Calculated properties

Q: What does r2SCAN+D3(BJ) give for C₂I₄O₂Pt₂ (C2/c) (under 1 GPa)?
A: The average volume per atom is 26.5 Å³/atom.

Task: estimate the DFT-PBEsol result for In on the Cu site (site 2 of 3) in gamma-copper molybdate (sublattice concentration 1/6).
Answer: largest on-site spin moment 0.459 Bohr magnetons

Q: What does SevenNet-0+D3(BJ) (machine-learned potential) give for C₂H₄O₂SSe (Pc) (uniaxial strain ε = -1% along [010])?
A: The average volume per atom is 11.9 Å³/atom.
Experimentally, unstrained C2H4O2SSe (Pc) has a volume of 11.87 Å³/atom (173 K, diffraction).

Q: What does DFT-PBEsol give for LaAuSb (P6₃mc)?
A: The N(E) within ~0.2 eV of EF is 0.584 states/eV per atom, the shear modulus (VRH average) is 34.89 GPa, the Young's modulus E in the Hill approximation is 90.77 GPa, the single-crystal elastic constant C11 is 150.7 GPa, the single-crystal elastic constant C12 is 72.52 GPa and the single-crystal elastic constant C13 is 53.69 GPa.

Task: estimate the DFT-HSE06 result for MnZr₃O (Cmcm).
Answer: ΔHf -0.85 eV per atom

Q: What does DFT-r2SCAN give for lead tellurate (C2/c)?
A: The average volume per atom is 13.5 Å³/atom.

Task: estimate the PBE0 result for the N–N complex (N_O–N_O) in rutile germanium dioxide (remark: the host may rearrange around N_O–N_O(+4)).
Answer: (+4/+3) thermodynamic transition level above the valence band edge 1.11 eV

Q: What does DFT-HSE06 give for calcium bismuth tantalate (Cmc2₁)?
A: The electronic dielectric constant is 4.88, the index of refraction (n) is 2.21, the optical anisotropy Δn is 0.023, the sub-bandgap reflectance is 0.142 and the electronic polarizability αe is 25.2 Å³ per formula unit.